DFT results

Formula, Symmetry, Case, Theory, Result, experiment
monoclinic NiRhPd4 intermetallic, No. 12, -, r2SCAN + SOC, magnetic anisotropy constant 2.07 MJ/m³; magnetic anisotropy energy 0.55 meV per magnetic atom; magnetic anisotropy field 11 T; magnetic hardness parameter 3.38; bound on the energy product 45 kJ/m³; spin magnetisation 0.48 T, -
C6H16I2N2Pd, C2/c, at 3 GPa, rVV10, volume 9.4 Å³/atom, "C6H16I2N2Pd (C2/c) at ambient pressure: volume = 10.84 Å³/atom (100 K, diffraction)"